Computed values

As measured, TaRu (P4/mmm) has a volume of 15.79 Å³/atom (diffraction). At the r²SCAN level, TaRu in Cmmm, orthorhombic shows a volume per atom of 16 Å3/atom.
At the r²SCAN level, Ba<sub>6</sub>Sc<sub>2</sub>Al<sub>4</sub>O<sub>15</sub> in P2/c, monoclinic shows a bulk modulus B<sub>0</sub> of 107 GPa.
At the GGA-PBEsol level, AuGaTe<sub>2</sub> in I-42d, tetragonal shows a C<sub>44</sub> of 27.46 GPa, a Poisson's ratio (Voigt–Reuss–Hill average) of 0.336, a polycrystalline P-wave velocity of 3.371 km/s, a transverse wave speed c<sub>T</sub> in a polycrystalline solid of 1.675 km/s and a Θ<sub>D</sub> (elastic) of 181.0 K.
At the HSE level, a tellurium–silicon defect pair (Te<sub>As</sub>–Si<sub>Ga</sub>) in CuAu-type In<sub>0.5</sub>Ga<sub>0.5</sub>As (atomically ordered alloy) shows a binding energy for Si<sub>Ga</sub>[+1] + Te<sub>As</sub>[+1] -> (Si<sub>Ga</sub>–Te<sub>As</sub>)[+2] (isolated defects minus complex) of -0.46 eV.
At the r2SCAN+rVV10 with HSE06 band edges level, the LiBr(110) [Fm-3m]/Sc<sub>2</sub>Se<sub>3</sub>(001) [Fddd] interface shows a valence band discontinuity ΔE<sub>v</sub> (positive if higher in LiBr) of -1.92 eV and a conduction band discontinuity ΔE<sub>c</sub> (positive if higher in LiBr) of 2.97 eV.
At the r²SCAN level, La2AuZnSi2 in P-6m2 shows a total spin moment (SOC included) of 0.42 μB per formula unit.
At the r2SCAN+rVV10 level, CoPt<sub>3</sub>O<sub>8</sub> in R-3m, rhombohedral (T/K = 300) shows a median free path ℓ of the phonons that carry heat of 220 nm, a median speed of heat-carrying phonons of 3.7 km/s and a median lifetime of heat-carrying phonons of 46 ps.
According to r2SCAN+rVV10, Ni<sub>2</sub>Si(001) [Pnma] grown on LuNiSb(110) [F-43m] (remark: this method failed a lab check: work of separation) has an ideal work of separation (W<sub>sep</sub>) of 2.90 J m⁻².
At the r²SCAN level, anti-ThCr2Si2-type Gd<sub>2</sub>BiO<sub>2</sub> shows an E<sub>f</sub> of -2.9 eV atom⁻¹.
According to r²SCAN, Sc<sub>3</sub>InS<sub>6</sub> in R3, rhombohedral has a band center of the strongest IR absorption of 265 cm-1, a highest infrared intensity among the vibrational modes of 2766 km/mol, a sum of infrared (IR) band intensities of 8478 km/mol and a highest infrared-active longitudinal optical mode frequency of 392 cm-1.
According to GAM, CdHg<sub>2</sub>ZnTe<sub>4</sub> in P-4m2, tetragonal (under biaxial strain of +1% in the (110) plane) has a volume per atom of 37 Å3/atom.
According to r2SCAN+rVV10, C<sub>6</sub>H<sub>3</sub>Ag<sub>2</sub>ClO<sub>4</sub>S in P2<sub>1</sub>/c, monoclinic has an average net Bader charge per Ag atom of 0.70 e, an average net Bader charge per H atom of 0.10 e, an average net Bader charge per C atom of 0.09 e, an average net Bader charge per O atom of -1.33 e, an average net Bader charge per S atom of 3.32 e and an average net Bader charge per Cl atom of -0.27 e.
At the r2SCAN+rVV10 level, Cs<sub>5</sub>SiAs<sub>3</sub> in Pnma, orthorhombic shows an electron density-of-states effective mass of 2.3 m_0, a conduction band effective density of states N<sub>c</sub> at 300 K of 8.5e+19 cm⁻³, an energy difference between the first and second conduction bands of 0.00 eV, an effective mass of holes of 3.1 m_0, a m*<sub>DOS</sub>,h of 3.8 m_0 and a valence band effective density of states N<sub>v</sub> at 300 K of 1.9e+20 cm⁻³.
According to r2SCAN+rVV10, RbAuH in Cmmm has a volume per atom of 24 Å3/atom.
According to HSE06 + SOC, holes in RbPO2F2 in Pnma (remark: The holes are so heavy that they may hop rather than move in bands, which the calculation assumes) has a Seebeck coefficient at 300 K and a carrier concentration of 1e+18 cm⁻³ of 775 uV/K, a Seebeck coefficient at 300 K and a carrier concentration of 1e+19 cm⁻³ of 576 uV/K, a Seebeck coefficient at 300 K and a carrier concentration of 1e+20 cm⁻³ of 378 uV/K and a Seebeck coefficient at 300 K and a carrier concentration of 1e+21 cm⁻³ of 177 uV/K.
According to SevenNet-l3i5+D3(BJ) (machine-learned potential), Na<sub>6</sub>OSe<sub>2</sub> in P-3m1, trigonal has a min. optical phonon freq. at Γ (imag. as negative) of -39.86 cm-1.
At the r²SCAN level, B33 TiNi(001) (top layer TiNi, then TiNi) shows an electron work function of 4.3 eV.
At the r²SCAN level, ZrPtZnIn in F-43m, cubic shows an unscreened free-electron (Drude) plasma energy of 4.97 eV, an energy of the lowest-lying plasmon of 13.66 eV, an onset of interband transitions of 0.34 eV, a solar absorptivity of the opaque material of 48 %, a visible transmittance T<sub>vis</sub> at a film thickness of 10 nm of 25 % and a mean imaginary part of the interband dielectric function from 800 to 2500 nm of 11.
At the r2SCAN+rVV10 level, the (011) surface of CuSeO4·5H2O in P-1 (ending in O (out of OH2) over 2 H (out of OH2) and H, from the bulk band edges) shows a valence band maximum below the vacuum level of 6.5 eV.
According to r²SCAN, TmAgSe<sub>2</sub> in P2<sub>1</sub>2<sub>1</sub>2<sub>1</sub>, orthorhombic (remark: without LO-TO splitting) has a highest phonon wavenumber at q = 0 (without LO–TO splitting) of 207 cm-1.
According to HSE06 + SOC, holes in Ca<sub>2</sub>MoO<sub>5</sub> in C2, monoclinic has a maximum power factor divided by relaxation time at 300 K of 15 ×10¹⁰ W/(m K² s), a maximum power factor divided by relaxation time at 600 K of 29 ×10¹⁰ W/(m K² s) and a maximum power factor divided by relaxation time at 900 K of 34 ×10¹⁰ W/(m K² s).
According to r²SCAN, KPrF<sub>4</sub> in Pnma, orthorhombic (T/K = 600) has a lattice heat conductivity of 1.5 W/m-K, a monoisotopic lattice thermal conductivity of 1.5 W/m-K, a phonon thermal conductivity for a grain size of 100 nm of 1.3 W/m-K, a phonon thermal diffusivity of 0.56 mm²/s, a constant-volume volumetric heat capacity ρc_v of 2.62 MJ/(m³ K) and a heat-capacity-weighted relative anharmonic linewidth (% of phonon frequency) of 7.4.
At the PET-MAD-S 1.6 (machine-learned potential) level, In<sub>6</sub>PAs<sub>4</sub>Sb in P3m1, trigonal shows a min. optical phonon freq. at Γ (imag. as negative) of 26.75 cm-1.
According to r²SCAN, Zr<sub>6</sub>CuGa<sub>2</sub> in P-62m, hexagonal has an unscreened plasma frequency of 3.89 eV, a Fermi velocity v<sub>F</sub> (rms) of 3.44 ×10⁵ m/s, a product of electrical resistivity ρ and carrier mean free path λ of 12.3 ×10⁻¹⁶ Ω m², a lowest Drude plasma frequency of 2.28 eV, a highest plasma frequency ω<sub>p</sub> in any direction of 5.91 eV and a ρ × λ (best axis) of 5.84 ×10⁻¹⁶ Ω m².